Calculated properties

Within r2SCAN + spin-orbit coupling, CsMn3O6 [C2/m] is found to have a magnetocrystalline anisotropy K of 0.18 MJ/m³ and a magnetocrystalline energy of 0.058 meV per magnetic atom.
Within HSE06 + spin-orbit coupling, electrons as charge carriers in Rb3ZnH5 [I4/mcm] is found to have a peak thermoelectric power factor per relaxation time at 300 K for a thermopower magnitude of 100 μV/K or more of 11 ×10¹⁰ W/(m K² s).
Within DFT-r2SCAN, V2CrCo3Ga2 [Pn-3m] is found to have a bulk modulus B0 of 193 GPa.
Within PBEsol+DMFT, Ta2Co3Al [Cmmm] is found to have a maximum long-time d-shell magnetic moment in the paramagnetic phase of 0.280 μB, a largest instantaneous d-shell magnetic moment of 1.437 μB and a mass enhancement m*/m of 1.379.
AgPdP2O7 [C2] was studied in DFT-r2SCAN, where its shortest P–O distance equals 1.50 Å, its shortest Pd–O distance equals 2.12 Å and its shortest Ag–O distance equals 2.20 Å.
the Ba4TiRu3O12 (10-11) surface [R-3m] (terminated by Ba over O, from the bulk band edges) was studied in DFT-HSE06, where its surface electron affinity equals 2.52 eV.
Within r2SCAN+rVV10, C8H18Br4Si2 [P-1] is found to have a 24 component of the elastic stiffness tensor in Voigt notation of -0.8 GPa, a 25 component of the elastic stiffness tensor in Voigt notation of -0.7 GPa, a 26 component of the elastic stiffness tensor in Voigt notation of 1.4 GPa, a 34 component of the elastic stiffness tensor in Voigt notation of -1.2 GPa, a 35 component of the elastic stiffness tensor in Voigt notation of 1.3 GPa and a 36 component of the elastic stiffness tensor in Voigt notation of -1.2 GPa.
Within r2SCAN+U, Cs2NiPuO6 [C2/m] is found to have a size of the spin moment per nickel atom with spin-orbit interaction included of 1.03 μB, a size of the spin moment per plutonium atom with spin-orbit interaction included of 1.14 μB and a total spin moment (SOC included) of 1.98 μB per formula unit.
Within DFT-r2SCAN, the (100) surface of Ni [Fm-3m] (ending in Ni over Ni) is found to have a Δz of surface Ni (positive away from the slab center) of -0.06 Å.
Within strained cells' stresses (r2SCAN), Zn2BiSb3 [P21/c] is found to have a longitudinal elastic constant cl (input to AMSET) of 72 GPa.
Within rev-vdW-DF2, C4H8N3O4As [P1] (at 0.5 GPa) (remark: doubtful) is found to have a conduction-band effective mass of 4.71 mₑ.
Measurements on Mg2Ge (Fm-3m) find a Debye temperature of 488 K (calorimetric, specific heat). Within PET-OMAD-S (machine-learned potential), Mg2Ge [P4/nmm] is found to have a θD from elastic constants of 364.0 K.
YScO3 [Imma] (at 15 GPa) was studied in DFT-PBEsol, where its lowest zone-center optical phonon frequency (negative if imaginary) equals -126.9 cm^-1, its average ε∞ equals 4.817 and its directionally averaged long-wavelength refractive index equals 2.195.
Within DFT-HSE06, ZnBe3Se4 [P-43m] is found to have a theoretical minimum vertical gap between the valence and conduction bands of 3.56 eV and a theoretical E_gap with SO coupling of 3.41 eV.
Li4MnOF5 [C2/m] was studied in r2SCAN+U, where its me*[010] equals 0.41 mₑ and its electron effective mass in a direction tilted 6 degrees from the a axis equals 27 mₑ.
Within rev-vdW-DF2, Ru4FeAl3 [P4/mmm] (-2.25% uniaxial strain along [001]) is found to have a DOS near EF (about ±0.4 eV) of 0.670 states/eV per atom and a highest spin moment of any atom of 2.273 μB.
Within r2SCAN+U+rVV10, MnInF3 [P-1] is found to have a F 2p PDOS per atom integrated over occupied states of 5.7 and a centroid of the occupied F 2p PDOS (E_VBM = 0) of -5.80 eV.
Rh6PdCu [C2/m] was studied in DFT-PBEsol, where its DOS near EF (about ±0.4 eV) equals 1.336 states/eV per atom.
ScNiPt2 [I4/mmm] was studied in DFT-r2SCAN, where its electric field gradient Vzz at Sc equals -2.08 ×10²¹ V/m², its magnitude of CQ(Sc) equals 11.1 MHz and its highest zero-field quadrupole resonance frequency of the Sc nuclei equals 2.37 MHz.
Within PBEsol + spin-orbit coupling, Hf6Al2N [Fm-3m] is found to have a high-energy cut-off of the phonon spectrum of 65 meV.
Sc2Re3Si [P6_3/mmc] was studied in DFT-r2SCAN, where its mean atomic volume equals 16.6 Å^3/atom.
Within r2SCAN+rVV10, Rb2U2HfSe6 [C2/m] is found to have a me*[010] of 0.34 mₑ, a mn* at 15° to the bc-plane normal of 0.91 mₑ and an electron effective mass along a direction 15° from [001] of 2.0 mₑ.
C10H4Cl2N4S4 [P2_1/c] was studied in r2SCAN + spin-orbit coupling, where its SOC-induced valence-band spin splitting equals 0.00 meV, its VB spin-splitting coefficient α equals 0.00 eV Å, its spin-splitting energy ΔE (CB) equals 0.00 meV and its conduction-band spin-splitting constant α equals 0.00 eV Å.
When CaNb2O6 (Pbcn) is measured, the formation enthalpy is -2675.2 kJ/mol (298 K). Within DFT-PBE, CaNb2O6 [Pbcn] is found to have a formation energy of -2.87 eV/atom.